Calculated properties

optB86b-vdW predicts that PdSrSi in P63/mmc has a volume of 23.3 Å³/atom.
rev-vdW-DF2 gives ReMoTiS6 in Cm a volume of 17.8 Å³/atom.
r²SCAN gives Y2K5Si4O13F in P21/m a volume of 14.8 Å³/atom.
In experiments on YCuAs2 (P4/nmm), the volume is 18.67 Å³/atom (293 K, diffraction). r²SCAN gives YCuAs2 in P4/nmm a volume of 18.7 Å³/atom.
r²SCAN predicts that Si2GeSn in P3m1 has a volume of 24.1 Å³/atom.
BEEF-vdW gives IrCu4Ag in P3m1 (+1% uniaxial strain along [11-20]) a volume of 13.9 Å³/atom.
r²SCAN+rVV10 gives Bi2RuY5 in Pnma a volume of 27.7 Å³/atom.
r²SCAN+U predicts that MnP4O12 in P21/c has a volume of 12.0 Å³/atom.
PBEsol predicts that ZrHf3CN2 in R3m (uniaxial [11-20] strain of +1.5%) has a volume of 13.5 Å³/atom.
r²SCANh gives Bi17ScIn6O36 in P1 a volume of 16.2 Å³/atom.
r²SCAN gives Ac4O8PCl in Pmn21 a volume of 17.9 Å³/atom.
r²SCAN predicts that Ga3RhRu2Pa3 in P-62m has a volume of 18.7 Å³/atom.
r²SCAN gives Fe2La2Ge2N in C2/m a volume of 19.0 Å³/atom.
In experiments on BiTaO4 (Pnna), the volume is 13.72 Å³/atom (diffraction). HSE06 predicts that orthorhombic bismuth orthotantalate has a volume of 13.9 Å³/atom.
HSE06 gives V10Fe in C2/m a volume of 12.7 Å³/atom.
PET-MAD-S 1.6 (machine-learned potential) gives HgMg3Se4 in P-43m (biaxial ε_∥ = +1.6%, (111) plane) a volume of 27.7 Å³/atom.
r²SCAN+D3(BJ) gives HfSnSSe3 in Pm a volume of 25.4 Å³/atom.
r²SCAN+rVV10 gives CaNiSi2 in P63/mmc a volume of 17.1 Å³/atom.
r²SCAN+rVV10 predicts that PdAgO2 in P2/m has a volume of 13.0 Å³/atom.
vdW-DF3-opt1 gives MoTi in Pmmm (SL with (m, n) = (1, 1)) a volume of 15.8 Å³/atom.
r²SCAN predicts that CaGeTe2 in Pm has a volume of 31.2 Å³/atom.
PET-OMat-S (machine-learned potential) predicts that Ga3B3As4Sb2 in P3m1 has a volume of 20.3 Å³/atom.
r²SCAN predicts that Al2In2As3P in R3m has a volume of 24.9 Å³/atom.
r²SCAN predicts that PtRhTaTi in I-4m2 has a volume of 15.5 Å³/atom.